Calculated properties

G0W0 with spin-orbit coupling gives KTl2TaS4 [I-42m, No. 121] a theoretical energy gap of 3.39 eV.
GGA-PBE predicts that K4CdP2 [R-3m] (on the lattice of K4ZnP2) has a theoretical energy gap of 1.03 eV.
GGA-PBEsol predicts that ScPd2Be3 [P6/mmm] has a theoretical energy gap of 0.00 eV.
GGA-PBE predicts that CuAl3 [P4/mmm, No. 123] has a theoretical energy gap of 0.00 eV.
r2SCAN meta-GGA gives CaIrSb [Pnma, No. 62] a theoretical energy gap of 0.00 eV.
BEEF-vdW gives La3SnC [Pm-3m] a theoretical energy gap of 0.00 eV.
DFT-LDA predicts that MgZn2O3 [P3m1, No. 156] (+2.4% biaxial strain in the (0001) plane, other dimensions held) has a theoretical energy gap of 1.04 eV. In the lab, MgZn2O3 (alloy, P63mc) shows a band gap of 3.99 eV (film, optical transmission).
r²SCAN+rVV10 gives Sn(SO4)Br2 [P-1, No. 2] a theoretical energy gap of 2.22 eV.
r²SCAN+rVV10 predicts that ThI2F2 [I-42d] has a theoretical energy gap of 3.07 eV.
HSE06@PBE gives wurtzite GaN [P63mc, No. 186] (-2% biaxial strain in the (0001) plane) a theoretical energy gap of 3.30 eV. Experimentally, unstrained GaN (P63mc) has a band gap of 3.4 eV (bulk).
GGA-PBEsol predicts that Ni4GeSi [P-6m2] (at 2.5 GPa) has a theoretical energy gap of 0.00 eV.
GW (G₀W₀@PBEsol) gives FeAs2 [Pnnm, No. 58] (-1.5% uniaxial strain along [100]) a theoretical energy gap of 0.49 eV. As measured, unstrained FeAs2 (marcasite, Pnnm) has a band gap of 0.2 eV.
r²SCAN+rVV10 predicts that NaCrSe [P4/nmm, No. 129] has a theoretical energy gap of 0.00 eV.
HSE06 hybrid DFT gives MgF2 [Pa-3] a theoretical energy gap of 9.39 eV. In experiments on MgF2 (P42/mnm), the band gap is 12.2 eV.
HSE06+D3 predicts that KCN4 [C2/m, No. 12] has a theoretical energy gap of 4.95 eV.
r2SCAN meta-GGA gives Mn3CoGe [P213, No. 198] a theoretical energy gap of 0.00 eV.
HSE06 hybrid DFT predicts that K4MgTe3O12 [Im-3m, No. 229] has a theoretical energy gap of 1.75 eV.
HSE06 hybrid DFT gives Rb3V5O14 [P31m, No. 157] a theoretical energy gap of 3.51 eV.
HSE06 hybrid DFT gives NaTl3Se4 [P4/mcc, No. 124] a theoretical energy gap of 1.55 eV.
HSE06 hybrid DFT gives MnTcO3 [R32, No. 155] a theoretical energy gap of 2.56 eV.
r²SCAN+rVV10 gives Rb2CaSnPo4 [P2/m] a theoretical energy gap of 0.00 eV.
DD-RSH-CAM with spin-orbit coupling gives MgIn2Se2S2 [R-3m, No. 166] a theoretical energy gap of 2.62 eV.
GGA-PBEsol predicts that NbSiAs [P4/nmm, No. 129] has a theoretical energy gap of 0.00 eV. In experiments on NbSiAs (P4/nmm), the band gap is 0 eV (PbFCl type, a metal, no gap).
PBE0@PBE gives NaH [Fm-3m] (at 6 GPa) a theoretical energy gap of 5.92 eV.